First-principles data

crystal  symmetry  case  experiment  theory  remark  result
Nb14MoSn  P4/mmm  -  -  DFT-r2SCAN  -  volume 18.1 Å³/atom
Ge(NH3)2F4  P21/c  -  -  r2SCAN+rVV10  -  nearest neighbours (N–H) 1.02 Å; nearest neighbours (H–F) 1.80 Å; nearest neighbours (Ge–F) 1.81 Å
YGaF6  Fm-3m  (001) surface, 4.1 Å film  -  DFT-PBEsol  -  surface ionization energy 8.15 eV
CoSrIO6  No. 149  -  -  DFT-r2SCAN  -  quadrupole coupling size (Co) 9.03 MHz; highest NQR line (Co) 1.94 MHz; field gradient Vzz (I) 4.45 ×10²¹ V/m²; field gradient's asymmetry (I) 0.00; quadrupole coupling size (I) 73.9 MHz; highest NQR line (I) 22.2 MHz
Pd2Si  P31m  In substituting for Pd (11-fold site), 1 in 18  -  DFT-PBEsol  doubtful  substitution energy 1.56 eV
Fe3Ge  No. 225  -  -  PBEsol+DMFT  -  largest lasting moment of a d shell in the paramagnet 2.351 μB; largest instantaneous moment of a d shell 2.607 μB
Ga2Co21B6  No. 225  double counting: fixed, bands: r2scan, kelvin: 300  -  r2SCAN+DMFT at 300 K with a fixed double counting  -  magnetic ions' share of the states at the poorer edge of the gap by DMFT, taken as 0 if there is no gap or a wide band sets it 0.00 %
rhombohedral PbCsF3  -  -  PbCsF3 (Pm-3m): refractive index = 1.599 (powder, at 589 nm, grain immersion)  r2SCAN shifted to the HSE06 gap with spin–orbit coupling  -  refractive index at long wavelengths 1.71; electronic permittivity 2.92; refractive index at 589 nm 1.75; birefringence at long wavelengths 0.000; birefringence at 589 nm 0.002; Abbe number 25
Ba2LaPtO6  Fm-3m  -  -  DFT-r2SCAN  -  colour CIELAB (L*) 41; colour CIELAB (a*) -3; colour CIELAB (b*) -4; colour CIELAB (C*) 5
BaPt2AlSn  P21/m  -  -  DFT-r2SCAN  -  field gradient Vzz (Ba) -4.26 ×10²¹ V/m²; field gradient's asymmetry (Ba) 0.14; quadrupole coupling size (Ba) 24.3 MHz; highest NQR line (Ba) 12.2 MHz; field gradient Vzz (Al) 1.22 ×10²¹ V/m²; field gradient's asymmetry (Al) 0.01
Y2CoCuSn2  P21/m  (101) surface  -  DFT-r2SCAN  on (101), with the saddle 0.38 eV below the gas  barrier to splitting gaseous NH3 in r2SCAN 0.00 eV
Al5Pd2Ba(010)  No. 71  11.0 Å film  -  DFT-HSE06  doubtful: it includes the strain energy of another functional's geometry  surface energy 1.17 J/m2